At the GGA-PBEsol level, InP ((111)-plane biaxial strain: -0.75%) shows a longitudinal acoustic velocity (polycrystalline average) of 4.844 km s⁻¹, a S-wave velocity of the polycrystalline material of 2.585 km s⁻¹ and a Debye temperature from elastic constants of 293.7 K. As measured, unstrained InP (F-43m) has a longitudinal speed of sound of 5.13 km/s. As measured, unstrained InP (zincblende, F-43m) has a transverse speed of sound of 3.103 km/s (300 K, one of two shear modes) and a Debye temperature of 420 K (273 K, calorimetric).

At the GGA-PBEsol level, gray tin (Sn) (ε_[110] = -1.6%, uniaxial) shows a longitudinal acoustic velocity (polycrystalline average) of 3.585 km s⁻¹, a S-wave velocity of the polycrystalline material of 1.965 km s⁻¹ and a Debye temperature from elastic constants of 200.3 K. In experiments on unstrained Sn (I41/amd), the longitudinal speed of sound is 3.32 km/s (293 K, isotropic solid) and the transverse speed of sound is 1.67 km/s (polycrystal, 295 K). In experiments on unstrained Sn (gray, Fd-3m), the Debye temperature is 210 K.